Simulation summary

CuHg$_2$AlS$_4$ (I-42m, #121)
functional: r²SCAN
enthalpy of formation: -0.59 eV per atom

La2O2(SO4) (C2/c), F on O's site, site 8f at 0.25 0.49 0.62
functional: r2SCAN with HSE06 band edges
FWHM at room temperature of the luminescence from hole capture by a centre of charge 0: 0.63 eV

Ti$_2$Ge (P-62m, #189)
functional: r²SCAN
Bader partial charge averaged over Ti sites: 1.02 e
Bader partial charge averaged over Ge sites: -2.05 e

Sr2CaSe3 (Cmcm), +1.12% shear strain between [001] and [010]
functional: HSEsol
calculated E$_g$^dir: 2.638 eV

cubic Ca2Sn (Fm-3m)
functional: HSE06+SOC
intrinsic carrier density at 600 K: 2.8e+16 cm⁻³
intrinsic carrier density at 900 K: 1.2e+18 cm⁻³

titanite-type CaGe$_2$O$_5$ (C2/c, #15), Li substituting for Ca
functional: DD-RSH-CAM
remark: further charges may be stable
acceptor level (0/1−) above E$_v$: 2.48 eV
acceptor level (0/1−) below E$_c$: 3.88 eV

Cd2SiO4 (Fddd)
functional: optB86b-vdW
elastic tensor component C$_{33}$: 268 GPa
elastic tensor component C$_{44}$: 21.2 GPa
elastic tensor component C$_{66}$: 39.1 GPa

wolframite InNbO$_4$
functional: r2SCANh
remark: without LO-TO splitting
highest optical phonon frequency at Γ: 824 cm⁻¹
experiment: highest zone-centre phonon 817 cm⁻¹ (powder, Raman spectroscopy)

Y(0001)/polar orthorhombic hafnia-structured HfO$_2$(210)
functional: r2SCAN+rVV10
remark: this method failed its lab check
ideal work of separation (W$_{sep}$): 2.31 J m-2
interfacial work of adhesion (bounded above by 2γ of the metal): 2.31 J m-2
Young–Dupré contact angle: 24 deg

CaFeAl$_2$ (Cmcm, #63), double counting: fixed, bands: pbesol, kelvin: 600
functional: PBEsol+DMFT at 600 K with a fixed double counting
magnetic-ion contribution to the states at the poorer edge of the DMFT gap (0 if there is no gap or a wide band sets it): 0.00 %

Sc$_2$InAlN$_4$ (P2/m, #10), +2.4% uniaxial strain along [100]
functional: mTASK
calculated energy gap: 2.34 eV

CoAuSn$_6$ (R-3, #148)
functional: SevenNet-0 (machine-learned potential)
G$_H$: 9.16 GPa
E$_{Hill}$: 26.18 GPa
elastic tensor component C$_{11}$: 78.43 GPa
elastic tensor component C$_{12}$: 57.98 GPa
elastic tensor component C$_{13}$: 52.64 GPa
elastic tensor component C$_{33}$: 72.48 GPa

Pr$_5$Co$_2$B$_6$ (R-3m, #166)
functional: r²SCAN
elastic modulus c$_{11}$: 227 GPa
elastic modulus c$_{12}$: 47.8 GPa
elastic modulus c$_{13}$: 37.9 GPa
elastic modulus c$_{33}$: 123 GPa
elastic modulus c$_{44}$: 45.0 GPa
elastic modulus c$_{14}$: 1.6 GPa

Hf2Rh5Ge (Pbam)
functional: r²SCAN
atomic volume: 15.1 Å³/atom

perovskite-type GdRh$_3$B
functional: r²SCAN
spectral reflectance R(λ) at 450 nm: 61 %
spectral reflectance R(λ) at 550 nm: 53 %
spectral reflectance R(λ) at 633 nm: 55 %
spectral reflectance R(λ) at 650 nm: 55 %

Al2BiS4 (P4/nnc, No. 126), electrons
functional: HSE06+SOC
thermoelectric power at room temperature and a carrier density of 1e+18 cm⁻³: -633 μV K⁻¹
thermoelectric power at room temperature and a carrier density of 1e+19 cm⁻³: -434 μV K⁻¹
thermoelectric power at room temperature and a carrier density of 1e+20 cm⁻³: -235 μV K⁻¹
thermoelectric power at room temperature and a carrier density of 1e+21 cm⁻³: -45 μV K⁻¹